First-principles data

| compound | symmetry | method | estimated Ce³⁺ 5d→4f emission energy [eV] |
|---|---|---|---|
| Cs₂AcF₅ | Pnma | an estimate of Ce³⁺'s light (PBEsol ΔSCF and a learned potential's force constants, scaled to measurement) | 3.96 |
| LiBaAl₃N₄ | P4₂/m | an estimate of Ce³⁺'s light (r²SCAN+U ΔSCF and a learned potential's force constants, scaled to measurement) | 2.07 |
| NaBa₃CaB₃N₆ | R3̄m | an estimate of Ce³⁺'s light (PBEsol ΔSCF and a learned potential's force constants, scaled to measurement) | 2.01 |
| Ba₂Ca₃Si₂N₆ | C2/c | an estimate of Ce³⁺'s light (r²SCAN+U ΔSCF and a learned potential's force constants, scaled to measurement) | 1.05 |